## HfTiCu2 (#59)
r2SCAN results
unsigned quadrupole coupling constant (QCC) of Ti: 2.29 MHz
Ti NQR frequency ν_NQR (highest line): 0.490 MHz
copper electric field gradient (Vzz): 1.44 ×10²¹ V/m²
EFG asymmetry parameter η at the Cu site: 0.23
unsigned quadrupole coupling constant (QCC) of Cu: 7.65 MHz
Cu NQR frequency ν_NQR (highest line): 3.86 MHz

## Hf3S5Te (#157), two-dimensional crystal, 1 layer
rVV10 results
cleavage energy: 0.33 J m-2

## CuCrSnS4 (#74), at 300 K
r2SCAN results
phonon frequency below which 50% of the heat is carried for a grain size of 100 nm: 60 1/cm
phonon frequency below which 90% of the heat is carried for a grain size of 100 nm: 156 1/cm

## ZrPd4Au4 (I4/mmm)
r2SCAN results
remark: metallic, and in good metals electrons carry most of the heat
B/G ratio: 3.08
longitudinal speed of sound: 4.05 km/s
shear wave velocity: 1.93 km/s
average elastic wave velocity vm: 2.17 km/s
Debye temperature θD: 254 K
glass limit of κ_lat: 0.68 W m-1 K-1

## chalcopyrite silver selenogallate
PET-OMat-S+D3(BJ) (machine-learned potential) results
atomic volume: 24.7 Å³ per atom
measured: volume = 24.26 Å³/atom (diffraction)

## Hf2Ir3Al (#194), 193Ir Mössbauer effect
r2SCAN results
Ir isomer shift relative to Ir metal: 0.71 mm/s

## Ba2CuNpS5 (Cmc21)
r2SCAN+rVV10 results
abs(m_spin) on Cu (SOC): 0.17 Bohr magnetons
abs(m_spin) on Np (SOC): 2.39 Bohr magnetons

## CaAl2SiO6 (#9), Ti_Al center, site 4a at 0.3 0.4 0.97
r2SCAN with HSE06 band edges results
remark: further charges may be stable
ZPL for capture of a valence-band hole (initial charge state 0): 5.12 eV
relaxation energy for hole capture in charge state 0: 1.38 eV
average phonon energy ⟨ħω⟩ for hole trapping at a defect of charge 0: 85 meV
S (Huang–Rhys, lower bound) for h⁺ capture at q = 0: 16.2
photoluminescence peak energy for radiative recombination of a valence-band hole with the defect in charge state 0: 3.75 eV

## Ba2LaWO6 (C2/m)
r2SCAN+U results
Ba a-axis RMS displacement at 298 K: 0.111 Å
√⟨u_b²⟩ of Ba at 298 K: 0.107 Å
Ba c-axis RMS displacement at 298 K: 0.099 Å
La a-axis RMS displacement at 298 K: 0.090 Å
√⟨u_b²⟩ of La at 298 K: 0.076 Å
La c-axis RMS displacement at 298 K: 0.078 Å

## MgTiS3 (#15)
PBEsol results
me*: 1.95 m_e

## ternary skutterudite Rh2Ge3Se3 (R-3), (11-20) surface, ending in Se over Ge2Se2
r2SCAN results
work function: 4.83 eV

## LiNbO3-type zinc metatitanate
HSE06, on the structure from r2SCAN, of the electrons alone, at long wavelengths results
optical birefringence from the HSE06 hybrid functional: 0.130
index of refraction calculated with HSE06: 2.229

## YGaOSe2 (#129)
PBEsol results
lowest optical-branch frequency at the BZ center (negative for an imaginary mode): -106.1 1/cm

## RbCoVF6 (C2/c)
r2SCAN+U results
closest V–F contact distance: 1.91 Å
closest Co–F contact distance: 1.99 Å
closest Rb–F contact distance: 2.93 Å

## Ca5PtAg4 (#123)
r2SCAN results
imaginary part of the dielectric constant due to interband transitions at 0.5 eV: 13
imaginary part of the dielectric constant due to interband transitions at 0.75 eV: 5.5
imaginary part of the dielectric constant due to interband transitions at 1 eV: 6.2
imaginary part of the dielectric constant due to interband transitions at 1.25 eV: 11
imaginary part of the dielectric constant due to interband transitions at 1.5 eV: 16
imaginary part of the dielectric constant due to interband transitions at 2 eV: 8.3

## Tb3Cu4Ge4 (#71)
r2SCAN results
ρ × λ (worst axis): 47.4 ×10⁻¹⁶ Ω m²